Calculated properties

Formula	Symmetry	System	Method	Remark	Result	measured
Tl2Cu2ZrS4	No. 12	element: Tl	a learned potential, harmonic, at constant volume, on a structure that the potential relaxed and DFT didn't	-	harmonic heat capacity at 298 K by a learned potential 210.6 J/(mol K)	-
rock-salt KH	-	-	PET-OMAD-S (machine-learned potential)	doubtful	average linear thermal expansion coefficient at room temperature 45.40 10⁻⁶/K; Grüneisen parameter at room temperature 1.387; Cp(300 K) 39.66 J/(mol K); S_298.15 52.62 J/(mol K)	linear thermal expansion coefficient = 31.9 10⁻⁶/K (295 to 543 K, in situ synchrotron powder XRD), heat capacity = 38 J/(mol K) (298 K)
Ba2PtAg	No. 38	-	r2SCAN, harmonic, at constant volume	-	CV(298 K) from r2SCAN harmonic phonons 98.8 J/(mol K)	-
NaNbO2	No. 194	-	PET-MAD, harmonic (on a structure that the potential relaxed and DFT didn't)	-	edge ratio ν_high/ν_low of the lowest-lying vibrational band gap predicted by an ML potential (1 for a gapless spectrum) 1.23; MLIP zero-point energy E_ZPE 64.3 meV/atom; S_vib (298 K, MLIP) 69.2 J/(mol K); harmonic heat capacity at 298 K by a learned potential 78.4 J/(mol K)	-
hexagonal MgB2	-	-	PET-OMAD-S (machine-learned potential)	-	minimum optical phonon frequency ω_min at the Γ point (imaginary modes negative) 326.8 1/cm; average linear thermal expansion coefficient at room temperature 5.572 10⁻⁶/K; CTE perpendicular to c at room temperature 5.252 10⁻⁶/K; linear expansion coefficient α∥c at room temperature 6.211 10⁻⁶/K; Grüneisen parameter at room temperature 0.887; Cp(300 K) 48.15 J/(mol K)	linear thermal expansion coefficient = 8.1 10⁻⁶/K, linear thermal expansion coefficient = 5.4 10⁻⁶/K (in the basal plane, 250 K, neutron powder diffraction), linear thermal expansion coefficient = 11.4 10⁻⁶/K (AlB2 type, along c, 298 K), heat capacity = 11.43 cal/(mol K) (293 K)
K2BaGe2Te2O12	No. 147	-	a learned potential, harmonic, at constant volume, on a structure that the potential relaxed and DFT didn't	-	harmonic heat capacity at 298 K by a learned potential 346 J/(mol K)	-
AgBiTe2	No. 227	element: Ag	PBEsol, harmonic, at constant volume	-	constant-volume heat capacity at 298 K (PBEsol, harmonic approximation) 98.4 J/(mol K)	-
rock-salt SrO	Fm-3m	at 9 GPa	PET-OMAD-S (machine-learned potential)	-	average linear thermal expansion coefficient at room temperature 5.632 10⁻⁶/K; Grüneisen parameter at room temperature 0.921; Cp(300 K) 44.30 J/(mol K); S_298.15 51.46 J/(mol K)	SrO (Fm-3m) at ambient pressure: Grüneisen parameter = 1.74, heat capacity = 45 J/(mol K) (298 K), standard entropy = 54.4 J/(mol K) (298 K); SrO (cubic, Fm-3m) at ambient pressure: linear thermal expansion coefficient = 13.95 10⁻⁶/K (298 to 1473 K)
Zr6MoSb2	No. 189	-	a learned potential, harmonic, at constant volume, on a structure that the potential relaxed and DFT didn't	-	harmonic heat capacity at 298 K by a learned potential 215.1 J/(mol K)	-
In2GaAlSb4	No. 111	-	DFT-PBEsol	-	minimum optical phonon frequency ω_min at the Γ point (imaginary modes negative) 39.91 1/cm; average linear thermal expansion coefficient at room temperature 4.395 10⁻⁶/K; Grüneisen parameter at room temperature 0.502; Cp(300 K) 190.48 J/(mol K); S_298.15 325.12 J/(mol K)	-
MgPtAl2	No. 63	element: Pt	PET-MAD, harmonic, at constant volume, on a structure that the potential relaxed and DFT didn't	-	harmonic heat capacity at 298 K by a learned potential 91.6 J/(mol K)	-
ScAgSn	No. 216	-	DFT-PBEsol	-	minimum optical phonon frequency ω_min at the Γ point (imaginary modes negative) 160.9 1/cm; average linear thermal expansion coefficient at room temperature 11.44 10⁻⁶/K; Grüneisen parameter at room temperature 1.662; Cp(300 K) 73.02 J/(mol K); S_298.15 108.24 J/(mol K)	-
Bi4Re2O13	P21	-	a learned potential, harmonic, at constant volume, on a structure that the potential relaxed and DFT didn't	-	harmonic heat capacity at 298 K by a learned potential 369 J/(mol K)	-
wurtzite BP	-	16 GPa	PET-OMAD-S (machine-learned potential)	-	minimum optical phonon frequency ω_min at the Γ point (imaginary modes negative) 174.4 1/cm; average linear thermal expansion coefficient at room temperature 2.073 10⁻⁶/K; CTE perpendicular to c at room temperature 1.557 10⁻⁶/K; linear expansion coefficient α∥c at room temperature 3.105 10⁻⁶/K; Grüneisen parameter at room temperature 0.628; Cp(300 K) 28.16 J/(mol K)	BP (F-43m) at ambient pressure: linear thermal expansion coefficient = 3.6 10⁻⁶/K (300 K), linear thermal expansion coefficient = 2.9 10⁻⁶/K (300 K), heat capacity = 29.6 J/(mol K) (300 K); BP (zincblende, F-43m) at ambient pressure: linear thermal expansion coefficient = 3.65 10⁻⁶/K
IrRh3	No. 221	-	DFT-PBEsol	-	average linear thermal expansion coefficient at room temperature 7.194 10⁻⁶/K; Grüneisen parameter at room temperature 2.341; Cp(300 K) 98.84 J/(mol K); S_298.15 126.92 J/(mol K)	-
LaBi	Fm-3m	-	PBEsol with the coupling to phonons	-	Sommerfeld coefficient 0.70 mJ/(mol K²)	Sommerfeld coefficient = 0.95 mJ/(mol K²) (NaCl type)